Computed values

Task: estimate the r²SCAN with spin–orbit coupling result for conduction electrons in θ-Al₂O₃ [C2/m, no. 12].
Answer: Seebeck coefficient at 600 K (doping 1e+18 per cm³) -464 μV/K, Seebeck coefficient at 600 K (doping 1e+19 per cm³) -270 μV/K and Seebeck coefficient at 600 K (doping 1e+20 per cm³) -104 μV/K

Task: estimate the r²SCAN result for Zn₉Pd₂Sr₃ [Immm, no. 71].
Answer: colour CIELAB (L*) 87, colour CIELAB (a*) -3, colour CIELAB (b*) 11 and colour CIELAB (C*) 11

Q: What does r²SCAN+rVV10 give for C12H30Cl3CoN6 [R-3]?
A: The mean Bader basin volume (N) is 9.4 Å³, the mean Bader basin volume (H) is 5.4 Å³, the mean Bader basin volume (Co) is 8.0 Å³, the mean Bader basin volume (C) is 7.7 Å³ and the mean Bader basin volume (Cl) is 37.6 Å³.

Q: What does r²SCANh give for CdCu₂SiS₄ [Pmn2₁, no. 31]?
A: The static permittivity is 8.6.

Q: What does r²SCAN+U give for γ-Ti₃O₅ [C2/c, no. 15]?
A: The Curie Weiss temperature is 55 K.

Task: estimate the r²SCAN result for Sn₄ZnMg₃Ba₂ [P-4m2, no. 115].
Answer: reflectance (450 nm) 57 %, reflectance (550 nm) 52 %, reflectance (633 nm) 46 % and reflectance (650 nm) 46 %

Task: estimate the r²SCAN+rVV10 result for C₁₉H₂₀INO₃ [P1, no. 1].
Answer: volume 9.7 Å³ per atom
Experimentally, C19H20INO3 (P1) has a volume of 10.02 Å³/atom (100 K, diffraction).

Q: What does r²SCAN give for CuZrY₂ [P4/mmm, no. 123]?
A: The log moment slope with log volume is 8.84 and the hydrostatic bulk modulus is 64.4 GPa.

Q: What does HSE give for a random mixed crystal of BaxCa1−xO (x = 0.631) [No. 225]?
A: The computed band gap with spin-orbit coupling is 3.77 eV.

Q: What does r²SCAN+rVV10 give for HfInS₂ [P3m1, no. 156]?
A: The wavelength (dip in reflectance) is 550 nm and the reflectance (dip in reflectance) is 21 %.

Task: estimate the r²SCAN result for CuPd₃Y₂Si₄ [P-4m2, no. 115].
Answer: reflectance (450 nm) 41 %, reflectance (550 nm) 48 %, reflectance (633 nm) 51 % and reflectance (650 nm) 51 %

Q: What does r²SCAN+rVV10 give for Fe₂MnB₄ [Immm, no. 71]?
A: The net moment is 0.00 μB per atom.